Calculated properties

mBJ predicts that monoclinic Ge$_3$Si$_3$N$_8$ (Pm, #6) ((001) in-plane biaxial strain of -3%, no out-of-plane cell relaxation) has a calculated minimum direct band gap of 4.884 eV.

MS2 gives tetragonal MgHgS$_2$ (P$\bar{4}$m2, #115) (-3% [001] uniaxial strain) a CBM effective mass of 0.18 m0.

GGA-PBEsol predicts that alpha-Ca ((111) in-plane biaxial strain of +2%, no out-of-plane cell relaxation) has a room-temperature resistivity of 8.5 μΩ cm. In experiments on unstrained Ca (Fm-3m), the resistivity is 3.42 μΩ cm (under normal conditions).

r²SCAN predicts that cubic MgTiRuSn (F$\bar{4}$3m, #216) has a calculated density of 7.36 g/cm^3, an energy above the convex hull of competing phases of 179 meV/atom and a cohesion energy of 4.33 eV/atom.

r²SCAN predicts that Ba2LaNbO6 (C2/m) has a calculated density of 6.18 g/cm^3 and a cohesion energy of 6.44 eV/atom.

GGA-PBE gives rhombohedral Lu$_2$O$_3$ (R$\bar{3}$c, #167) a calculated density of 9.48 g/cm^3 and a cohesion energy of 7.02 eV/atom. As measured, Lu2O3 (Ia-3) has a density of 9.4 g/cm³ (powder).

r²SCAN gives monoclinic CuSi$_2$P$_3$ (Cc, #9) (NSP calculation) a volume of 17.8 Å³ per atom.

r²SCAN gives triclinic TlTaBr$_5$Cl$_3$ (P1, #1) a magnetic moment per atom of 0.00 μ_B/atom.

a learned potential, harmonic, on a structure that the potential relaxed and DFT didn't predicts that tetragonal Na$_2$BaSnS$_4$ (I$\bar{4}$2m, #121) has a frequency of the softest zone-centre optic mode with a machine-learning interatomic potential (negative when imaginary) of 73 cm-1, a MLIP highest zone-center phonon frequency without the non-analytical correction of 360 cm-1, a lowest phonon frequency at cell-doubling wavevectors from a machine-learning potential (negative if imaginary) of -30 cm-1, an imaginary soft-mode frequency from an ML potential (most negative value, 0 if none) of -30 cm-1 and a highest phonon wavenumber calculated with a machine-learning force field of 390 cm-1.

Boltzmann equation in PET-MAD, on a structure that the potential relaxed and DFT didn't gives KGaGe2O6 (Fdd2) (temperature: 300) a wave-like tunneling fraction of κ$_L$ at room temperature from the Boltzmann transport equation with a machine learning potential of 28 %, a four-phonon scattering fraction for heat-carrying phonons at room temperature (BTE, MLIP) of 31 % and a Λ at κ$_{cum}$/κ$_L$ = 0.5 (MLP-based phonon BTE, 300 K) of 6.0 nm.

r²SCAN+U predicts that rhombohedral InCrF$_6$ (R$\bar{3}$, #148) (remark: the magnetic order is undecided) has a site magnetic moment (max.) of 2.41 μ_B, a magnetisation μ$_{0M}$ of 0.33 T and a lowest energy among non-FM spin configurations, referenced to FM of 0.0 meV per magnetic atom.

GW (G₀W₀@HSE06) gives Sc2AlO3N (R3m) (start: HSE06) a calculated energy band gap of 4.41 eV.

GGA-PBE predicts that FePCl8 (F-43m) has an E$_{form}$ of -0.74 eV/atom.

VASP (PBEsol) gives MoSe2, doped with 10^19.3 cm⁻³ Nb, grown at 800 °C with anion share 0.3 (remark: an upper limit) a common logarithm of the compensating charge per cubic centimetre of 12.

GGA-PBEsol predicts that trigonal YGaN$_2$ (P3m1, #156) (remark: doubtful) has a static dielectric constant of 14.3.

r²SCAN gives AlB2 (P6/mmm) an E$_{form}$ of -0.04 eV/atom. Experimentally, it has a formation enthalpy of -67 kJ/mol, or -0.231 eV/atom (hexagonal).

PBEsol with the coupling to phonons predicts that BaPd2P2 (P4/mmm) has an electronic specific heat coefficient γ of 3.71 mJ/(mol K²).

GFN1-xTB (tight binding) predicts that zinc-blende BP (F$\bar{4}$3m, #216) (P = 5 GPa) has a directionally averaged hole effective mass (harmonic mean) of 0.241 m0.

GGA-PBEsol predicts that zinc-blende GaAs (F$\bar{4}$3m, #216) has a polycrystalline shear modulus in the Voigt-Reuss-Hill approximation of 43.07 GPa, an E$_{VRH}$ of 107.0 GPa, an elastic stiffness coefficient c$_{11}$ of 109.4 GPa, an elastic stiffness coefficient c$_{12}$ of 49.26 GPa and an elastic stiffness coefficient c$_{44}$ of 54.82 GPa. Experimentally, it has a shear modulus of 46.6 GPa, a Young's modulus of 120 GPa (zincblende), a C11 of 118.8 GPa (single crystal, 293 K, ultrasonic), a C12 of 53.8 GPa (zinc blende, 300 K) and a C44 of 59.4 GPa (zincblende, single crystal, pure).

HSE gives tetragonal LaVO$_4$ (I4$_1$/amd, #141) a calculated energy band gap of 4.58 eV. When LaVO4 (monoclinic monazite, P21/c) is measured, the band gap is 3.5 eV (powder).

Our DFT code (LDA) gives Si in −1.5% strained Ge(001) in the presence of Sb (Δμ = −0.13 eV) a γ$_{surf}$ of 0.516 J m-2, a critical Δμ for surface clearing of -0.665 eV, an avg. surface stress of 0.139 N/m, a distance to the nearest phase transition of 0.53 eV and an energy change on segregation of 0.0556 eV.

GGA-PBE predicts that orthorhombic PbSnSe$_2$ (Pmm2, #25) has a wavenumber of the lowest-lying optical phonon at the Brillouin zone centre (negative if imaginary) of -44.51 cm-1.

r²SCAN predicts that tetragonal K$_4$NiO$_4$ (I$\bar{4}$, #82) has a magnetic moment per atom of 0.00 μ_B/atom.

PBE+SOC predicts that cubic CsAu (Pm$\bar{3}$m, #221) ((110) in-plane biaxial strain of +2.4%, no out-of-plane cell relaxation) has a calculated energy band gap of 0.86 eV. As measured, unstrained CsAu (Pm-3m) has a band gap of 2.5 eV.

GGA-PBEsol predicts that tetragonal ZrVC$_2$ (P4/mmm, #123) (remark: doubtful) has a wavenumber of the lowest-lying optical phonon at the Brillouin zone centre (negative if imaginary) of 151.7 cm-1.

r²SCAN predicts that LiAuO2 (C2/m) has a volume of 12.3 Å³ per atom.

GGA-PBE predicts that cubic Mg(CN)$_2$ (P$\bar{4}$3m, #215) has a calculated density of 1.05 g/cm^3, an energy above the convex hull of competing phases of 389 meV/atom and a cohesion energy of 5.65 eV/atom.

r²SCAN predicts that tetragonal NaCu$_3$O$_4$ (P4/mmm, #123) has a calculated density of 4.75 g/cm^3, an energy above the convex hull of competing phases of 69 meV/atom and a cohesion energy of 3.91 eV/atom.

r²SCAN gives β-HfMo$_2$O$_8$ (C2/c, #15) a clamped-ion dielectric permittivity ε(∞) of 4.47, a wavenumber of the lowest optical phonon at the Γ point of 69 cm-1 and a highest zone-centre phonon wavenumber with the longitudinal-optical (LO) correction of 1026 cm-1.

r²SCAN predicts that Ti2AlC MAX phase (P63/mmc) (at 15 GPa) has a room-temperature resistivity of 9.2 μΩ cm. In the lab, Ti2AlC (P63/mmc) at ambient pressure shows a resistivity of 36 μΩ cm (295 K).

r²SCAN+U predicts that LiFeO2 (Fd-3m) has a site magnetic moment (max.) of 4.01 μ_B and a magnetisation μ$_{0M}$ of 1.59 T. Measurements on LiFeO2 (tetragonal, I41/amd) find an ordered moment of 4.5 μB (for Fe, 77 K).

PBEsol with the coupling to phonons gives Sc2TcZn (Fm-3m) an electronic specific heat coefficient γ of 11.00 mJ/(mol K²).